Simulation summary

Crystal & System & Method & Volume [Å³ per atom] & experimental value \\
\hline
alpha-germanium telluride & -0.75% (0001) biaxial strain & DFT-PBEsol & 26.0 & unstrained GeTe (Fm-3m): volume = 27.27 Å³/atom (diffraction) \\
indium phosphide (InP) & uniaxial strain ε = -1% along [111] & Vashishta (force field) & 25.2 & unstrained InP (F-43m): volume = 25.03 Å³/atom (diffraction) \\